Calculated properties

r2SCAN meta-GGA gives plutonium boride (PuB6) (Pm-3m) a Cp(300 K) of 96.6 J/(mol K), a heat capacity per unit mass at 300 K of 0.313 J/(g K) and an electronic specific heat Cel of 1.4 J/(mol K).
r2SCAN meta-GGA predicts that Ba2ZnAl2 (Immm) has a convex hull distance ΔE_hull of 61 meV per atom, a cohesive energy of the solid of 2.76 eV atom⁻¹, a total density of states (TDOS) at EF of 0.58 per eV per atom, a bare Sommerfeld coefficient of 6.80 mJ/(mol K²) and a ρ of 4.04 g/cm^3.
r2SCAN, harmonic gives antiperovskite Ti3InC (Pm-3m) an upper-to-lower edge frequency ratio of the lowest phonon band gap (r2SCAN, 1 if no gap) of 1.54, a zero-point energy EZP from r2SCAN phonons of 52.1 meV per atom and a vib. entropy (298 K, r2SCAN) of 121.5 J/(mol K).
PBEsol+DMFT predicts that L12 Ni3In has a Sommerfeld coefficient γ of 25.344 mJ/(mol K²). As measured, Ni3In (P63/mmc) has a Sommerfeld coefficient of 51.6 mJ/(mol K²) (with the phonons' share taken from Ni₃Sn, at a low temperature, from the heat capacity, on a sintered polycrystal).
PET-OMAD-S (machine-learned potential) predicts that wurtzite AlAs (P63mc) has a lowest optical-branch frequency at the BZ center (negative for an imaginary mode) of 63.18 1/cm, an isotropically averaged linear thermal expansion coefficient (TEC) at 300 K of 2.346 10⁻⁶/K, a basal-plane linear expansion coefficient α⊥ at 300 K of 3.698 10⁻⁶/K, a c-axis coefficient of thermal expansion (CTE) at 300 K of -0.357 10⁻⁶/K, a mean Gruneisen parameter ⟨γ⟩ (300 K) of 0.305 and an isobaric heat capacity at 300 K of 44.34 J/(mol K). As measured, AlAs (F-43m) has a linear thermal expansion coefficient of 5.2 10⁻⁶/K (300 K) and a Grüneisen parameter of 0.66 (high-temperature value, thermal expansion). As measured, AlAs (cubic, F-43m) has a heat capacity of 45.8 J/(mol K) (300 K). As measured, AlAs (sphalerite, F-43m) has a linear thermal expansion coefficient of 5.2 10⁻⁶/K (300 to 1100 K, mean, from lattice parameter data).
PBEsol+DMFT predicts that the Mo-Ir-Co compound MoIr2Co (Ama2) has a Sommerfeld coefficient γ of 11.632 mJ/(mol K²).
r2SCAN meta-GGA gives the Fe-Co-Zn compound Fe2Co3Zn (Cmmm) a convex hull distance ΔE_hull of 54 meV per atom, a cohesive energy of the solid of 4.28 eV atom⁻¹, a total density of states (TDOS) at EF of 0.42 per eV per atom, a bare Sommerfeld coefficient of 5.94 mJ/(mol K²) and a ρ of 8.49 g/cm^3.
r2SCAN+rVV10 gives Y4GeTe2S (P2/m) a convex hull distance ΔE_hull of 14 meV per atom, a cohesive energy of the solid of 5.40 eV atom⁻¹, a total density of states (TDOS) at EF of 0.35 per eV per atom, a bare Sommerfeld coefficient of 6.56 mJ/(mol K²), a ρ of 5.70 g/cm^3 and an E_form (SOC) of -1.708 eV atom⁻¹.
r2SCAN+rVV10, quasi-harmonic to first order, at constant pressure, with the electrons' part, if any gives Ag2CdGeTe4 (I-4) a heat capacity at constant pressure at 300 K (r2SCAN) of 194.4 J/(mol K).
PBEsol+DMFT gives titanium vanadium aluminum nitride (Ti3VAl2N2) (P-6m2) a Sommerfeld coefficient γ of 14.240 mJ/(mol K²).
PBEsol+DMFT gives scandium ruthenium cobalt phosphide (ScRuCoP2) (I-4m2) a Sommerfeld coefficient γ of 6.100 mJ/(mol K²).
PBEsol+DMFT predicts that TiTaCo (Fmmm) has a Sommerfeld coefficient γ of 9.267 mJ/(mol K²).
PBEsol+DMFT predicts that paramontroseite VO2 (Pnma) (+1% uniaxial strain along [001]) has a Sommerfeld coefficient γ of 27.534 mJ/(mol K²).
r2SCAN meta-GGA predicts that MgPd7Sb2As2 (I4/mmm) has a convex hull distance ΔE_hull of 85 meV per atom, a cohesive energy of the solid of 3.84 eV atom⁻¹, a total density of states (TDOS) at EF of 0.43 per eV per atom, a bare Sommerfeld coefficient of 12.1 mJ/(mol K²), a ρ of 8.44 g/cm^3 and an E_form (SOC) of -0.397 eV atom⁻¹.
r2SCAN, quasi-harmonic to first order, at constant pressure, with the electrons' part, if any predicts that CaGeO3 garnet has a heat capacity at constant pressure at 300 K (r2SCAN) of 94.5 J/(mol K).
r2SCAN meta-GGA predicts that calcium niobium oxide (CaNb3O6) (Immm) has a vibrational entropy at 50 K of 7 J/(mol K), a vibrational entropy at 100 K of 36 J/(mol K), a vibrational entropy at 200 K of 113 J/(mol K), a vibrational entropy at 298 K of 182 J/(mol K), a vibrational entropy at 600 K of 334 J/(mol K) and a vibrational entropy at 1000 K of 456 J/(mol K).
r2SCAN meta-GGA gives CaAg2Ge2 (I4/mmm) a vibrational entropy at 50 K of 29.0 J/(mol K), a vibrational entropy at 100 K of 80.5 J/(mol K), a vibrational entropy at 200 K of 154.0 J/(mol K), a vibrational entropy at 298 K of 201.0 J/(mol K), a vibrational entropy at 600 K of 287.0 J/(mol K) and a vibrational entropy at 1000 K of 350.0 J/(mol K).
r2SCAN+rVV10, harmonic, at constant volume predicts that Cd(OH)Cl (P63mc) has a r2SCAN harmonic phonon heat capacity at 298 K of 74.4 J/(mol K).
PBEsol+DMFT predicts that ordered Ba0.5Sr0.5RuO3 (P63/mmc) has a Sommerfeld coefficient γ of 18.790 mJ/(mol K²).
PBEsol+DMFT predicts that the (001) surface of scandium nickel phosphide (ScNiP) (Pnma) (7.0 Å thick film) has a Sommerfeld coefficient γ of 5.631 mJ/(mol K²).
PBEsol+DMFT gives the Co-Ni-Sn compound Co2NiSn (P4/mmm) a Sommerfeld coefficient γ of 61.92 mJ/(mol K²).
r2SCAN meta-GGA gives Fe15Co (Pm-3m) a convex hull distance ΔE_hull of 3 meV per atom, a cohesive energy of the solid of 4.70 eV atom⁻¹, a total density of states (TDOS) at EF of 0.70 per eV per atom, a bare Sommerfeld coefficient of 26.6 mJ/(mol K²) and a ρ of 8.00 g/cm^3.
r2SCAN meta-GGA predicts that CaPtAs2 (P2/m) has a convex hull distance ΔE_hull of 77 meV per atom, a cohesive energy of the solid of 4.28 eV atom⁻¹, a total density of states (TDOS) at EF of 0.10 per eV per atom, a bare Sommerfeld coefficient of 0.92 mJ/(mol K²), a ρ of 7.34 g/cm^3 and an E_form (SOC) of -0.883 eV atom⁻¹.
r2SCAN meta-GGA predicts that PtP2O7 (P21/c) has a vibrational entropy at 50 K of 9 J/(mol K), a vibrational entropy at 100 K of 34 J/(mol K), a vibrational entropy at 200 K of 92 J/(mol K), a vibrational entropy at 298 K of 146 J/(mol K), a vibrational entropy at 600 K of 275 J/(mol K) and a vibrational entropy at 1000 K of 389 J/(mol K).